Simulation summary

r²SCAN+rVV10 predicts that MoHg6P13Te in P-3 has a largest atomic moment of 1.75 μB, a magnetisation of 0.00 T, a size of the spin polarisation at Fermi level of 0.00 % and a lead of parallel spins over the best other order of -6 meV per magnetic atom. r2SCAN gives Mn2IrAl in F-43m (remark: the magnetic order is undecided) a largest atomic moment of 3.63 μB, a magnetisation of 0.00 T, a size of the spin polarisation at Fermi level of 0.00 % and a lead of parallel spins over the best other order of -31 meV per magnetic atom. r2SCAN gives FeCo5 in P-3m1 a largest atomic moment of 2.97 μB, a magnetisation of 2.17 T, a size of the spin polarisation at Fermi level of 66 % and a lead of parallel spins over the best other order of 189 meV per magnetic atom. r2SCAN gives Mn2AlSi in I4/mmm a largest atomic moment of 2.98 μB, a magnetisation of 0.00 T, a size of the spin polarisation at Fermi level of 0.00 % and a lead of parallel spins over the best other order of -52.2 meV per magnetic atom. r2SCAN gives SrCoPd in Imma a largest atomic moment of 1.93 μB, a magnetisation of 0.34 T, a size of the spin polarisation at Fermi level of 27 % and a lead of parallel spins over the best other order of 14 meV per magnetic atom. r2SCAN predicts that V2Mn3Ge in Immm has a largest atomic moment of 3.21 μB, a magnetisation of 0.71 T and a size of the spin polarisation at Fermi level of 71 %. r²SCAN+U predicts that Li3Ni3TaO7 in R3 has a largest atomic moment of 1.66 μB, a magnetisation of 0.00 T and a lead of parallel spins over the best other order of -34 meV per magnetic atom. r2SCAN gives YFeScCrN4 in Cmmm a largest atomic moment of 3.09 μB, a magnetisation of 0.14 T, a size of the spin polarisation at Fermi level of 71 % and a lead of parallel spins over the best other order of -125 meV per magnetic atom. r²SCAN+rVV10 gives MgFe2Se4 in P222 a largest atomic moment of 3.31 μB and a magnetisation of 0.00 T. r²SCAN+rVV10 predicts that AlWO5 in P-421m has a largest atomic moment of 0.56 μB, a magnetisation of 0.00 T and a lead of parallel spins over the best other order of -19 meV per magnetic atom. r²SCAN+rVV10 predicts that Bi2RuO5 in P1 has a largest atomic moment of 0.94 μB, a magnetisation of 0.00 T and a size of the spin polarisation at Fermi level of 13 %. r2SCAN gives Nd2Co2SiC in Immm (remark: 4f moments left out) a largest atomic moment of 0.77 μB, a magnetisation of 0.00 T, a size of the spin polarisation at Fermi level of 0.00 % and a lead of parallel spins over the best other order of -22 meV per magnetic atom. r2SCAN gives Ni2FeTe4 in C2/m (remark: the magnetic order is undecided) a largest atomic moment of 2.95 μB, a magnetisation of 0.13 T, a size of the spin polarisation at Fermi level of 23 % and a lead of parallel spins over the best other order of 3 meV per magnetic atom. r2SCAN predicts that Mg2Co6C in Fm-3m has a largest atomic moment of 1.30 μB, a magnetisation of 0.82 T, a size of the spin polarisation at Fermi level of 7 % and a lead of parallel spins over the best other order of 5 meV per magnetic atom. r²SCAN+U gives Mg7NiMn6O14 in P4mm a largest atomic moment of 4.18 μB, a magnetisation of 0.00 T and a lead of parallel spins over the best other order of -77 meV per magnetic atom. PBEsol predicts that Y11Ga20TiO48 in F222 (remark: the magnetic order is undecided) has a largest atomic moment of 0.73 μB, a magnetisation of 0.01 T and a lead of parallel spins over the best other order of 0.0 meV per magnetic atom. r²SCAN+U predicts that FeCrTeO6 in P42nm has a largest atomic moment of 4.01 μB, a magnetisation of 0.24 T and a lead of parallel spins over the best other order of -44 meV per magnetic atom. r²SCAN+U predicts that CrGeO4 in Cmmm has a largest atomic moment of 1.91 μB, a magnetisation of 0.41 T, a size of the spin polarisation at Fermi level of 100 % and a lead of parallel spins over the best other order of 23 meV per magnetic atom. r2SCAN predicts that SrCu4F12 in Im-3 has a largest atomic moment of 0.94 μB, a magnetisation of 0.00 T and a size of the spin polarisation at Fermi level of 0.00 %. r2SCAN gives BaPd6TiS8 in Pm-3 (remark: the magnetic order is undecided) a largest atomic moment of 0.76 μB, a magnetisation of 0.00 T, a size of the spin polarisation at Fermi level of 0.00 % and a lead of parallel spins over the best other order of -2.5 meV per magnetic atom. OFR2 gives fcc Co a largest atomic moment of 1.77 μB, a magnetisation of 1.88 T, a size of the spin polarisation at Fermi level of 73 % and a lead of parallel spins over the best other order of 205 meV per magnetic atom. When Co (Fm-3m) is measured, the saturation magnetisation is 1.759 T (γ). When Co (cubic close-packed (fcc), nanocrystalline, Fm-3m) is measured, the ordered moment is 1.8 μB (film, 21.6 nm, for Co, 300 K, SQUID magnetometry). r²SCAN+rVV10 predicts that Ni2Sb2Se5 in P63/mmc has a largest atomic moment of 1.22 μB, a magnetisation of 0.00 T and a lead of parallel spins over the best other order of -166 meV per magnetic atom. r²SCAN+U gives Mn2TiO6 in Pnnm a largest atomic moment of 2.57 μB, a magnetisation of 0.00 T and a lead of parallel spins over the best other order of -21 meV per magnetic atom. PBE0 predicts that Mo2O5 in C2/c has a largest atomic moment of 1.43 μB, a magnetisation of 0.00 T and a lead of parallel spins over the best other order of -22 meV per magnetic atom. r2SCAN gives Cr3Al2Ge in P-3m1 a largest atomic moment of 3.32 μB, a magnetisation of 0.00 T, a size of the spin polarisation at Fermi level of 0.00 % and a lead of parallel spins over the best other order of -94 meV per magnetic atom. r²SCAN+U gives Zn7Ni8FeO16 in R-3m a largest atomic moment of 3.44 μB, a magnetisation of 0.00 T and a lead of parallel spins over the best other order of -21 meV per magnetic atom. r2SCAN gives cubic perovskite EuPdH3 a largest atomic moment of 6.74 μB, a magnetisation of 1.49 T, a size of the spin polarisation at Fermi level of 50 % and a lead of parallel spins over the best other order of 6 meV per magnetic atom. r²SCAN+rVV10 predicts that Bi2Cu2O5 in R-3m (remark: the magnetic order is undecided) has a largest atomic moment of 0.66 μB, a magnetisation of 0.00 T, a size of the spin polarisation at Fermi level of 0.00 % and a lead of parallel spins over the best other order of 0.0 meV per magnetic atom. r²SCAN+rVV10 gives GdIn7Se20 in P1 (remark: the magnetic order is undecided) a largest atomic moment of 6.99 μB, a magnetisation of 0.10 T and a lead of parallel spins over the best other order of 0.0 meV per magnetic atom. r2SCAN predicts that Cm3TaO7 in Ama2 has a largest atomic moment of 6.43 μB, a magnetisation of 0.00 T and a lead of parallel spins over the best other order of -20 meV per magnetic atom. r2SCAN gives EuTb2S4 in I-42d (remark: 4f moments left out; the magnetic order is undecided) a largest atomic moment of 6.76 μB, a magnetisation of 0.54 T and a lead of parallel spins over the best other order of 0.0 meV per magnetic atom. r²SCAN+U predicts that VB2O5 in C2 has a largest atomic moment of 0.72 μB, a magnetisation of 0.00 T and a lead of parallel spins over the best other order of -16.5 meV per magnetic atom.